{"compound": "AgLa2NiSn2", "space_group": "P3m1, No. 156", "method": "r²SCAN", "mass density [g/cm^3]": 7.44, "decomposition energy (negative if stable) [meV/atom]": 52, "E_coh [eV atom⁻¹]": 4.28, "DOS at E_F [per eV per atom]": 0.41}
{"compound": "Ag2MgGeSe4", "space_group": "I-42m", "method": "r²SCAN", "ΔH_f [eV atom⁻¹]": -0.5}
{"compound": "NbIr3", "space_group": "Pm-3m", "method": "PBEsol", "bulk modulus B [GPa]": 349}
{"compound": "LuSe2Tl", "space_group": "R-3m, No. 166", "method": "r²SCAN", "mass density [g/cm^3]": 7.97, "decomposition energy (negative if stable) [meV/atom]": -67, "E_coh [eV atom⁻¹]": 4.41}
{"compound": "rock salt strontium monotelluride", "space_group": "Fm-3m, No. 225", "method": "PW91", "computed band gap [eV]": 1.8, "experiment": "smallest direct gap = 3.6 eV (optical spectroscopy)"}
{"compound": "TlBa2O3F", "space_group": "P4/nmm", "method": "r²SCAN", "mass density [g/cm^3]": 7.04, "decomposition energy (negative if stable) [meV/atom]": 17, "E_coh [eV atom⁻¹]": 4.63}
{"compound": "Hg3Sr", "space_group": "P63/mmc, No. 194", "method": "PBEsol with the coupling to phonons", "Sommerfeld constant γ [mJ/(mol K²)]": 10.00}
{"compound": "Be3N4Ti2", "space_group": "P63/mmc, No. 194", "method": "r²SCAN", "mass density [g/cm^3]": 4.11, "decomposition energy (negative if stable) [meV/atom]": 56, "E_coh [eV atom⁻¹]": 5.92, "DOS at E_F [per eV per atom]": 0.20}
{"compound": "Cl2IMoN", "space_group": "P-1, No. 2", "method": "HSE06", "computed band gap [eV]": 1.5}
{"compound": "CaO6SrZr2", "space_group": "R3, No. 146", "method": "PBEsol", "mass density [g/cm^3]": 5.02}
{"compound": "U3Rh4Ge4", "space_group": "I-43m", "method": "r²SCAN", "ΔH_f [eV atom⁻¹]": -0.6}
{"compound": "Na5Li3Te4", "space_group": "P-43m", "method": "PBEsol", "mean atomic volume [A^3/atom]": 29}
{"compound": "ordered Si0.5Sn0.25Ge0.25", "space_group": "P31m, No. 157", "method": "PBEsol", "mean atomic volume [A^3/atom]": 24}
{"compound": "BeN2Th", "space_group": "R-3m, No. 166", "method": "r²SCAN+rVV10", "mean atomic volume [A^3/atom]": 16}
{"compound": "AlGa2InP4", "space_group": "P-4m2, No. 115", "method": "GW (G0W0 from PBE)", "computed lowest direct band-gap energy E_dir [eV]": 2.038}
{"compound": "yttrium tungstate (Y2W3O12)", "space_group": "C2/c, No. 15", "system": "gap: G0W0", "method": "the Bethe-Salpeter equation (on r²SCAN's bands, from G0W0's gap)", "computed excitation energy of the lowest bright exciton (using the G0W0 quasiparticle gap) [eV]": 4.86}